| formula | space group | system | functional | remark | result | experimental value |
|---|---|---|---|---|---|---|
| BaNiUS<sub>3</sub> | Cmcm, no. 63 | - | r2SCAN | - | depth of the other spin channel's band edge below the valence band maximum 0.46 eV; opposite-spin CBM relative to the overall CBM 0.23 eV | - |
| wurtzite CdTe | P6<sub>3</sub>mc, no. 186 | antisite Te on the Cd sublattice | HSE06 | further charges may be stable | ε(2+/+) − E<sub>v</sub> 0.16 eV; E<sub>c</sub> − ε(2+/+) 1.45 eV; ε(+/0) − E<sub>v</sub> 0.41 eV; E<sub>c</sub> − ε(+/0) 1.20 eV; ε(0/2−) − E<sub>v</sub> 1.50 eV; E<sub>c</sub> − ε(0/2−) 0.11 eV | - |
| La<sub>6</sub>FeRh<sub>2</sub> | P2<sub>1</sub>/c, no. 14 | - | r2SCAN | - | electronic density of states at the Fermi level N(E<sub>F</sub>) 0.82 per eV per atom | - |
| MnN<sub>2</sub>F<sub>4</sub> | C2/m, no. 12 | - | r2SCAN+U+rVV10 | - | electron m* (∥ b) 5.4 m_e | - |
| (101)-oriented ZnMo<sub>2</sub>O<sub>7</sub> surface | P2<sub>1</sub>, no. 4 | outermost layer O, subsurface O and Mo | r2SCAN | - | offset of occupied surface levels above the VB edge 0.26 eV; half the trace of the surface stress tensor (tensile positive) 0.1 N/m | - |
| InGa<sub>3</sub>BP<sub>5</sub> | R3m, no. 160 | - | MACE-MPA-0 (machine-learned potential) | - | elastic stiffness constant C<sub>44</sub> 32.55 GPa; Poisson's ratio (Hill) 0.296; Vickers hardness H<sub>V</sub> from an empirical formula 5.440 GPa; polycrystalline P-wave velocity 5.543 km s⁻¹; polycrystalline shear wave velocity 2.985 km s⁻¹; θ<sub>D</sub>^el 364.8 K | - |
| Li3Ga3Ge | P-4m2 | - | r2SCAN | - | E<sub>f</sub> -0.3 eV per atom | - |
| Ta<sub>6</sub>Mn<sub>5</sub>Fe | Immm, no. 71 | - | r2SCAN | - | ⟨q<sub>Bader</sub>⟩(Ta) 0.76 e; ⟨q<sub>Bader</sub>⟩(Mn) -0.74 e; ⟨q<sub>Bader</sub>⟩(Fe) -0.85 e | - |
| (0001)-oriented ordered W<sub>0.5</sub>Mo<sub>0.5</sub>Se<sub>2</sub> surface | P-3m1, no. 164 | outermost layer Se, subsurface W, Se, Se and Mo | r2SCAN+rVV10 | - | cleavage energy E<sub>cl</sub> 24.7 meV/Å²; half the trace of the surface stress tensor (tensile positive) 0.0 N/m | - |
| Rb<sub>4</sub>Pm<sub>3</sub>TmS<sub>8</sub> | R-3m, no. 166 | - | r2SCAN+rVV10 | - | E<sub>f</sub> -2.1 eV per atom | - |
| Rb<sub>2</sub>FeSnCl<sub>6</sub> | Immm, no. 71 | - | r2SCAN+U+rVV10 | - | m<sub>e</sub>* 2.00 m_e | - |
| GaCrWO6 | P42nm | - | HSE06 | - | calculated smallest direct gap 3.04 eV; calculated band-gap energy (incl. SOC) 2.99 eV | - |
| NaCuSi3S7 | P31 | - | r2SCAN | - | volume per atom 21 Å^3/atom | - |
| In3S4 | Cmmm | -3% uniaxial strain along [010] | r2SCAN | - | volume per atom 22 Å^3/atom | unstrained In3S4 (Fd-3m): volume = 22.02 Å³/atom (diffraction) |
| Li<sub>3</sub>GaRh<sub>2</sub>O<sub>6</sub> | C2/m, no. 12 | - | r2SCAN | - | hole effective mass m<sub>h</sub>* at 4° from [100] 3.0 m_e; hole effective mass along [010] 3.9 m_e; hole effective mass m<sub>h</sub>* at 4° from the (001) normal 18 m_e | - |
| L12 NbRu3 | Pm-3m | - | r2SCAN | - | ε<sub>2</sub>^inter(0.5 eV) 115; ε<sub>2</sub>^inter(0.75 eV) 54; ε<sub>2</sub>^inter(1 eV) 54; ε<sub>2</sub>^inter(1.25 eV) 35; ε<sub>2</sub>^inter(1.5 eV) 27; ε<sub>2</sub>^inter(2 eV) 26 | - |